Computed values

According to DFT (r2SCAN), Ti4CoBi2 (space group I4/mcm) has a volume of 19.4 Å³ per atom.
At the DFT-PBEsol level, Mo2B3 (space group Cmcm) shows a volume of 9.3 Å³ per atom.
Experiment gives Sb5O7I (P21/c) a volume of 19.20 Å³/atom (diffraction). According to DFT-PBE, 2MC-Sb5O7I has a volume of 21.3 Å³ per atom.
According to DFT (r2SCAN), titanium niobium carbide (Ti2Nb2C3) (space group C2/m) has a volume of 12.1 Å³ per atom.
According to DFT (r2SCAN), Ca2Zn4Ga3Ge (space group P-4m2) has a volume of 18.9 Å³ per atom.
At the DFT-PBEsol level, tantalum iridium phosphide (Ta4Ir5P5) (space group I-4) (at p = 2 GPa) shows a volume of 17.5 Å³ per atom.
In the lab, SiBr4 (P21/c) shows a volume of 33.91 Å³/atom (147 K, diffraction). At the r2SCAN+D3(BJ) level, SiBr4 (space group I-43m) (remark: doubtful: two programs disagree under rev-vdW-DF2) shows a volume of 38.9 Å³ per atom.
According to hybrid DFT (HSE06), magnesium silver tin telluride (MgAg2SnTe4) (space group Fmm2) has a volume of 33.7 Å³ per atom.
According to PET-OMat-S+D3(BJ) (machine-learned potential), C2H12F6N6Ti (space group C2/m) (at 8 GPa) has a volume of 7.3 Å³ per atom.
According to PET-OMAD-S (machine-learned potential), Na2HgSiS4 (space group I-42m) (under uniaxial strain of -3% in the [110] direction) has a volume of 23.6 Å³ per atom.
In experiments on InNbO4 (P2/c), the volume is 11.96 Å³/atom (diffraction). According to DFT (LDA), wolframite-type InNbO4 has a volume of 11.6 Å³ per atom.
At the DFT (r2SCAN) level, Ca3Au3In (space group Pnma) shows a volume of 24.4 Å³ per atom.